| Compound | Space group | System | Functional | Remark | Average volume per atom [Å3/atom] | measured |
|---|---|---|---|---|---|---|
| MnPd8 | P-1 | - | DFT-r2SCAN | - | 15 | - |
| AuPt2RhZn2 | I4/mmm | - | r2SCAN+SOC | - | 15 | - |
| BrO2U | Cmcm | +0.8% uniaxial strain along [100] | MACE-MPA-0+D3(BJ) (machine-learned potential) | - | 21 | unstrained BrO2U (Cmcm): volume = 20.63 Å³/atom (diffraction) |
| MnO5Sr3 | I4/mmm | - | r2SCAN+U | - | 17 | - |
| Fe6ZnGe | P4/mmm | - | DFT-HSE06 | doubtful: it relaxed to a cell whose proportions differ from the given one's by over 8% | 13 | - |
| Mo2CrGa | Ama2 | - | DFT-r2SCAN | - | 14 | - |
| MnNiZr8 | C2/m | 2 + 2 superlattice | BEEF-vdW | - | 21 | - |
| Br3CaRb | Pm-3m | - | MS-PBEl | - | 39 | - |
| GeLa2Ni3 | P-6m2 | - | SevenNet-l3i5 (machine-learned potential) | - | 20 | - |
| O2Ta | Fmm2 | - | rVV10 | - | 13 | O2Ta (I41/a): volume = 11.31 Å³/atom (diffraction) |
| AuCoHf4 | P4/mmm | - | DFT-r2SCAN | - | 19 | - |
| Ag5In4Ni | C2/m | - | DFT-PBEsol | - | 20 | - |
| F6Mo | Im-3m | at 6 GPa | vdW-DF2 | - | 15 | F6Mo (Pnma) at ambient pressure: volume = 14.16 Å³/atom (diffraction) |
| AlGa4NP4 | R3m | -3% biaxial strain in the (0001) plane | PET-OMat-S (machine-learned potential) | - | 18 | - |
| V8Au | I4/mmm | -1% biaxial strain in the (001) plane | PET-OMat-S (machine-learned potential) | - | 14 | - |
| AlGa2P3 | I-4m2 | +1.5% biaxial strain in the (001) plane | GFN1-xTB (tight binding) | - | 22 | - |